{"compound": "BaTm₂ZnO₅", "space_group": "Pnma, No. 62", "method": "r2SCAN", "B_0 [GPa]": 148}
{"compound": "Zr₇Rh₃", "space_group": "P6₃mc, No. 186", "method": "r2SCAN", "B_0 [GPa]": 113}
{"compound": "Ti₂NiPtGa₂", "space_group": "P6̄m2, No. 187", "method": "r2SCAN", "B_0 [GPa]": 162}
{"compound": "Gd2O3", "space_group": "Ia-3", "experiment": "bulk modulus = 125 GPa (powder, equation of state)", "method": "r2SCAN", "B_0 [GPa]": 141}